Formula  Symmetry  Case  Method  Remark  Result  experiment
GaInBP3  P3m1  -  PBEsol  without LO-TO splitting  highest Γ-point phonon frequency 721 cm-1  -
Ga4SbAs3  Pmn21, no. 31  -  r2SCAN+rVV10  -  net magnetic moment μ 0.00 μ_B/atom  -
BaPbF6  R-3m  -  PBE0  -  calculated direct gap E_g^dir 6.30 eV; crystal density 5.89 g cm⁻³; signed distance to the hull of all other phases (positive above) -37 meV/atom  -
Hf3W5Si2H10  P4mm, no. 99  -  r2SCAN  -  net magnetic moment μ 0.00 μ_B/atom  -
RbZn4AsP2  P4/mmm, no. 123  -  r2SCAN+rVV10  -  crystal density 4.82 g cm⁻³; signed distance to the hull of all other phases (positive above) 11 meV/atom; E_coh 2.60 eV atom⁻¹  -
B2 ScAg  -  -  PBE+rVV10L  -  near-Fermi-level density of states (DOS, window half-width ≈ 0.2 eV) 0.851 states/eV per atom; avg. Fermi velocity v_F 4.410 10⁵ m/s; directionally averaged bare plasma frequency 4.884 eV; bulk resistivity × MFP, directional mean 10.52 10⁻¹⁶ Ω m²  -
(10-10)-oriented CoNi2Si6 surface  P-3m1, no. 164  13.0 Å film  LDA  -  work function 4.92 eV  -
LuPt2BeSi  P4/nmm  -  r2SCAN  -  crystal density 12.80 g cm⁻³; E_coh 5.83 eV atom⁻¹; density of states at the Fermi level 0.364 per eV per atom  -
CsSbAs2O6  P-3m1  -  r2SCAN+rVV10  -  net magnetic moment μ 0.00 μ_B/atom  -
Hf3W3Sb2  R32  -  PBEsol  -  near-Fermi-level density of states (DOS, window half-width ≈ 0.2 eV) 0.438 states/eV per atom  -
BaMnCl5  P4/mmm, no. 123  -  r2SCAN+U  -  crystal density 2.94 g cm⁻³; density of states at the Fermi level 0.212 per eV per atom  -
Na2SnS3  C2/m  -  HSE06  -  calculated direct gap E_g^dir 2.71 eV  -
Mn2Mo3O8  P3m1, no. 156  -  HSE06  -  calculated bandgap 2.62 eV  -
BaSrPdAg  Pmmn, no. 59  -  r2SCAN  -  formation energy per atom -0.43 eV atom⁻¹  -
Sc2MoC2N  P-3m1, no. 164  -  isotropic Eliashberg theory in PBEsol  -  T_c (isotropic Migdal–Eliashberg) 16.7 K  -
LiBi2O5  C2/c, no. 15  -  r2SCAN  -  net magnetic moment μ 0.00 μ_B/atom  -
Fe2AsSe3  Pm, no. 6  -  r2SCAN  -  formation energy per atom -0.26 eV atom⁻¹  -
Li2SiN2  P-3m1  -  HSE06  -  calculated bandgap 4.25 eV  -
Li3Fe2GaO6  P-3m1  -  r2SCAN+U  -  net magnetic moment μ 0.00 μ_B/atom  -
matlockite-type BaFI  P4/nmm  -  PBEsol  -  effective mass of electrons 0.47 m_0  -
Fe2CoPd  R3m  -  LDA  -  calculated bandgap 0.00 eV  -
Li6MnFe8O16  P1, no. 1  -  r2SCAN  -  maximum magnetic moment on an individual atom 3.87 μ_B; saturation magnetisation μ_0M_s 0.16 T; energy gain of the FM state over the most stable alternative spin configuration -380 meV per magnetic atom  -
PbSnI6  R3, no. 146  2D sheet, 1 layer  MACE-MPA-0+D3(BJ) (machine-learned potential)  -  cleaving energy 0.19 J/m2  -
Ca(BH4)2  I-42d, no. 122  -  HSE06  -  net magnetic moment μ 0.00 μ_B/atom  -
SiC  Imm2  -  WC  -  volume per atom 11.3 Å^3/atom  SiC (R3m): volume = 10.35 Å³/atom (diffraction)
BaCuScS3  Cmcm, no. 63  -  HSE06  -  calculated direct gap E_g^dir 2.00 eV  optical gap = 2.06 eV (at an unstated temperature, by diffuse reflectance, on a powder)
KRbAu2  Fm-3m, no. 225  -  PBE  doubtful: the gap is so narrow that the bands may be crossed or inverted  calculated bandgap 0.10 eV  -
Hf2Rh4GaSb  P4/mmm, no. 123  -  r2SCAN  -  crystal density 12.44 g cm⁻³; signed distance to the hull of all other phases (positive above) 106 meV/atom; E_coh 5.84 eV atom⁻¹; density of states at the Fermi level 0.57 per eV per atom  -
AlHfC2  P-6m2  -  PBEsol  -  electrical resistivity at 300 K 28.1 micro-ohm cm  -
Li3Au  Fm-3m, no. 225  -1.5% uniaxial strain along [001]  LDA  -  near-Fermi-level density of states (DOS, window half-width ≈ 0.2 eV) 0.326 states/eV per atom; avg. Fermi velocity v_F 7.280 10⁵ m/s; total energy per atom referenced to zero strain 0.039 meV/atom; uniaxial stress (tension positive) -0.065 GPa  -
LiAl3Cr2O8  Imm2, no. 44  element: Li  r2SCAN+U  -  calculated bandgap after full lithium extraction 0.33 eV  -
Sr2Zn2Sb3As  I4mm  -  r2SCAN+rVV10  -  volume per atom 26.1 Å^3/atom  -